{"compound": "L12 Rh3Nb", "system": "(221) facet", "method": "r2SCAN", "specific surface energy [J/m2]": 2.74}
{"compound": "Al3Pd2Yb", "space_group": "P6/mmm", "method": "r2SCAN", "K0 [GPa]": 113}
{"compound": "Pu3Br7F", "space_group": "Cm", "method": "r2SCAN+rVV10", "M_tot (monolayer) [μB per formula unit]": 16, "vertical distance between the top and bottom atoms of a layer [Å]": 3.29, "basal spacing of the crystal [Å]": 6.27, "minimum interlayer atom–atom distance [Å]": 3.82}
{"compound": "LaSF", "space_group": "P63/mmc", "system": "at 600 K", "method": "r2SCAN", "size of cubic forces relative to harmonic forces in per cent for classical thermal motion": 21, "4ph percentage of the scattering rate of heat-carrying modes": 12, "100 × κC/(κP + κC)": 12}
{"compound": "Fe2NbTi3", "space_group": "P4/mmm", "system": "(110) facet, 10.4 Å thin film", "method": "r2SCAN", "work function φ [eV]": 4.28}
{"compound": "MoScF6", "space_group": "Fm-3m", "method": "r2SCAN+U", "electron effective mass mn* (density of states) [mₑ]": 3.3, "Nc at room temperature [per cm³]": 1.5e+20, "energy separation to the next conduction band of the same spin [eV]": 0.17, "hole effective mass [mₑ]": 6.2, "m*_DOS,h [mₑ]": 7.8, "effective density of states in the valence band at room temperature [per cm³]": 5.5e+20}
{"compound": "Sn2Sb2Te4S", "space_group": "P-3m1", "method": "r2SCAN+SOC", "remark": "The undoped crystal's own electrons and holes change the coefficient by 10 μV/K or more up to 10¹⁸ per cm³ at 300 K, up to 10¹⁹ at 600 K and up to 10²⁰ at 900 K, and the second set's often at heavier doping and lower temperature too. Those values hang on the gap, and on giving electrons and holes the same relaxation time. r2SCAN usually makes a gap too narrow. HSE06 gives these bands a gap of 0.11 eV", "undoped electrical conductivity over relaxation time along the a axis at 600 K [×10¹⁸ per Ω m s]": 1.2, "undoped electrical conductivity over relaxation time along the a axis at 900 K [×10¹⁸ per Ω m s]": 3.6, "intrinsic electrical conductivity in the c direction divided by the relaxation time at 600 K [×10¹⁸ per Ω m s]": 0.36}
{"compound": "ZnGaInO4", "space_group": "R3m", "system": "+1.5% (10-10) biaxial strain, out-of-plane dimension fixed", "measured": "unstrained ZnGaInO4 (R-3m): electron mass = 0.2 m_e (Seebeck coefficient against carrier density)", "method": "PBEsol", "electron effective mass [mₑ]": 0.17}